Computed values

NaGaH3 (C2/m) by r²SCAN => formation enthalpy -0.18 eV per atom
Hf₂TiNbN₄ (I-4m2) by GGA-PBE => formation enthalpy -1.61 eV per atom
VOBr (vanadium(III) oxybromide), two-dimensional crystal by PBE+rVV10L+U => magnetic moment 0.67 μB/atom
wurtzite CdTe (P63mc) by PBE+D3 => calculated minimum direct band gap 0.823 eV; vs experiment: CdTe (P63mc): band gap 1.47 eV (film, UV-Vis absorption)
Sr4V3O10 (I4/mmm), -1% biaxial strain in the (001) plane by GGA-PBE => calculated band gap Eg 0.00 eV
MgZn2S3 (R3m), (11-20) surface, 5.8 Å film by HSEsol => surface electron affinity (EA) 2.92 eV
Hg₂STe (P6₃mc) by PBEsol+D3(BJ) => calculated band gap Eg 0.00 eV
LuZrHgGa₂ (Pmc2₁) by GGA-PBE => mean atomic volume 20.4 Å^3/atom
Ni2BeSi (Fm-3m) by r²SCAN => B0 218 GPa
YSBr (Pnma) by r²SCAN, of the electrons alone, at long wavelengths => refractive index (RI) 2.239, birefringence δ 0.046
AlN (aluminum nitride), +1% strain along the [1-100] axis, no transverse cell relaxation by GGA-PBEsol => low-frequency dielectric constant 8.7; vs experiment: unstrained AlN (wurtzite, P63mc): static permittivity 9.14 (quoted from earlier experiment)
HfZrTi₂N₄ (I-4m2) by r²SCAN => B0 275 GPa